First-principles data

| formula | space group | theory | result | experimental value |
|---|---|---|---|---|
| CuV2O5 | Pnma | HSE06 | computed least direct gap 1.60 eV | - |
| thallium gallium ditelluride | I4/mcm | HSE06 | computed least direct gap 1.01 eV; computed band gap with spin-orbit coupling 0.81 eV; density 6.92 g/cm³; energy above competing phases -69 meV/atom | band gap 0.84 eV (thermal gap from electrical transport) |
| silicon(IV) sulfide | C2/c | HSE06 | computed least direct gap 2.99 eV | - |
| C13H16N4O2 | P-1 | HSE06 | computed least direct gap 3.63 eV; computed band gap with spin-orbit coupling 3.61 eV | - |
| Th(HSO4)2(SO4) | P-1 | HSE06 | computed least direct gap 6.91 eV; computed band gap with spin-orbit coupling 6.83 eV; computed least direct gap with spin-orbit coupling 6.86 eV | - |
| cadmium(II) telluride | - | HSE06+D3 | computed least direct gap 1.69 eV; computed band gap with spin-orbit coupling 1.39 eV; density 5.96 g/cm³; energy above competing phases -250 meV/atom | band gap 1.47 eV (zinc blende, 298 K), band gap 1.45 eV (bulk), density 5.86 g/cm³ (300 K) |
| Cr12O19 | R-3 | r2SCAN+U | computed least direct gap 1.49 eV | - |
| KIn2UCl8 | P2/m | r2SCAN+rVV10 | computed least direct gap 0.57 eV; computed band gap with spin-orbit coupling 0.53 eV | - |